Calculated properties

According to r²SCAN+rVV10, Cs$_{2}$NaAuBr$_{6}$ [I4/mmm] has a shortest Au–Br bond length of 2.45 Å, a shortest Na–Br bond length of 2.71 Å and a shortest Cs–Br bond length of 3.80 Å.
According to r²SCAN+rVV10, the (11-20) surface of ZrTe [P-6m2] has a specific surface energy of 1.3 J/m2.
According to r2SCAN, Mg11Ni4Sn9 [Cmmm] has a ρ × λ (worst axis) of 19.8 ×10⁻¹⁶ Ω m².
According to r2SCAN, Cr$_{2}$Ni$_{5}$Ru [Immm] has a Fermi-level density of states of 0.96 per eV per atom.
At the r2SCAN level, ScTiGa [P4/nmm] shows a theoretical E$_{g}$ of 0.0 eV.
At the r²SCAN+rVV10 level, Ta$_{7}$S$_{12}$ [C2/m] shows an energy barrier for interlayer sliding of 2.21 meV/Å² and a sliding energy barrier (higher value if there are two interlayer gaps) of 2.21 meV/Å².
According to r2SCAN, La2NiPdZn4 [Amm2] has a rigidity modulus of 25.9 GPa, a Young's modulus E of 69.9 GPa, a transverse contraction ratio of 0.35, a density of 7.59 g/cc, a modulus of hydrostatic compression of 73.3 GPa and a universal anisotropy factor A$_{U}$ of 2.5.
At the r2SCAN level, SmGa$_{6}$ [P4/nbm] shows a mean Bader atomic volume of samarium of 19.8 Å^3 and a mean Bader atomic volume of gallium of 19.2 Å^3.
According to r2SCAN, Fe$_{3}$Ga [Pm$\bar{3}$n] has an ε″ (interband, 3 eV) of 12 and an ε″ (interband, 5 eV) of 7.2.
According to r²SCAN with HSE06 band edges, Ba on the In site in BaInGaF$_{6}$ [P3m1] (in the growth that favours it most) has a formation energy at the VBM for charge state +1 of -1.66 eV, a formation energy at the VBM for charge state 0 of 1.57 eV and a formation energy at the VBM for charge state -1 of 4.94 eV.
At the r²SCAN+rVV10 with HSE06 band edges level, a C atom occupying a P lattice site in In$_{7}$AlP$_{8}$ [F$\bar{4}$3m] (site 16e at 0.88 0.88 0.88, in the growth that favours it most) shows a midgap formation energy of 2.18 eV.
At the r2SCAN level, AgScSe$_{2}$ [P2$_{1}$2$_{1}$2$_{1}$] shows a thermal-expansion term (dE_g/dT)_TE at 300 K of 0.08 meV/K, a lattice expansion contribution to the zero-point renormalization of the band gap of 7 meV and an implicit (lattice dilation) shift of E$_{g}$ at 300 K from its static-lattice value of 28 meV.
At the HSEsol+SOC level, Mg$_{6}$In$_{2}$Ga [P$\bar{6}$2m] shows a theoretical E$_{g}$ of 0.0 eV.
At the r2SCAN level, Hf$_{2}$BiP [R3m] shows a Fermi-level density of states of 0.088 per eV per atom.
At the r²SCAN+rVV10 level, Nb$_{2}$PdSe$_{2}$S$_{4}$ [C2/m] shows a shortest Pd–S bond length of 2.33 Å, a shortest Nb–S bond length of 2.47 Å and a shortest Nb–Se bond length of 2.64 Å.
At the PBEsol+DMFT level, BaMnGe [P4/nmm] shows a largest long-lived d-shell local moment in the paramagnetic state of 3.549 μ_B and a max. instantaneous d moment of 3.695 μ_B.
According to r2SCAN, MgTiSiO$_{5}$ [P1] has an incompressibility of 110 GPa.
According to r2SCAN, the 121Sb Mössbauer spectrum of Sr2Ti2SbAsOF2 [I4mm] has an antimony electric field gradient (EFG) asymmetry parameter of 0.01.
According to HSE06, Cu$_{4}$ZnHgSn$_{2}$Se$_{6}$Te$_{2}$ [Cm] (+3% uniaxial strain along [010], other dimensions held) has a theoretical E$_{g}$ of 0.4 eV.
At the r2SCAN level, a Si atom occupying a Ga lattice site in Hf$_{2}$GaC [R3m] (1 in 7) shows an electronic DOS in a window of about ±0.4 eV centered on the Fermi energy of 0.307 states/eV per atom.
According to RPBE, the (0001) facet of Sc$_{2}$Co$_{3}$Ga [R$\bar{3}$m] has a RPBE molecular adsorption energy of N$_{2}$ of -1.13 eV.
At the r2SCAN level, Ni$_{3}$In$_{2}$Se$_{2}$ shandite shows a ρ × λ (worst axis) of 28.5 ×10⁻¹⁶ Ω m².
At the r2SCAN level, Ca$_{3}$MoO$_{6}$ [P2$_{1}$/c] shows a one-dimensional rms displacement of Ca atoms at 0 K of 0.049 Å, a one-dimensional rms displacement of Mo atoms at 0 K of 0.032 Å and a one-dimensional rms displacement of O atoms at 0 K of 0.060 Å.
According to r²SCAN+rVV10, K$_{2}$TlAuCl$_{6}$ [P$\bar{1}$] has a hole effective mass at 20° from [01$\bar{1}$] of 0.56 mₑ, an effective hole mass along a direction tilted 21° from the normal to the b–c plane of 0.88 mₑ and a hole effective mass at 12° from [011] of 3.6 mₑ.
According to r2SCAN, La$_{2}$Ni$_{4}$Ga$_{3}$Sn [P$\bar{4}$m2] has a density of states at the Fermi level with spin-orbit coupling of 0.69 per eV per atom.
At the r2SCAN level, a P atom occupying a Sn site in a-O$_{0.6667}$Sn$_{0.3333}$ (mean over sites, Fermi level at the valence band's top, against black P and grey Sn) (remark: the same calculation in HSE06 failed its lab check; a learned potential made the glass; only 1 of 6 sites gave a value) shows a formation energy E^f[X^q] at q = 0 of -0.80 eV.
According to LDA, ScMnSi [P4/nmm] has a net magnetization of 0.5 μB per atom.
According to r2SCAN, Y$_{4}$AgZn$_{3}$ [P4/mmm] has a V/N of 23 Å3/atom.
At the MACE-MPA-0 (machine-learned potential) level, PdAu$_{3}$Sn$_{6}$ [P3m1] shows an E$_{form}$ of -0.2 eV per atom.
Experiment gives Bi2Te3 (R-3m) a band gap of 0.13 eV (rhombohedral tetradymite, earlier experiments). At the QSGW with the vertex level, rhombohedral Bi$_{2}$Te$_{3}$ [R$\bar{3}$m] (on the r2SCAN+rVV10 structure) shows a theoretical E$_{g}$ of 0.9 eV.
According to r2SCAN, Ca$_{2}$Ir$_{2}$InGa$_{3}$ [Cm] has a ρ × λ (worst axis) of 31.5 ×10⁻¹⁶ Ω m².
At the r2SCAN level, VIr$_{2}$ [I4$_{1}$/amd] shows a net magnetization of 0.1 μB per atom.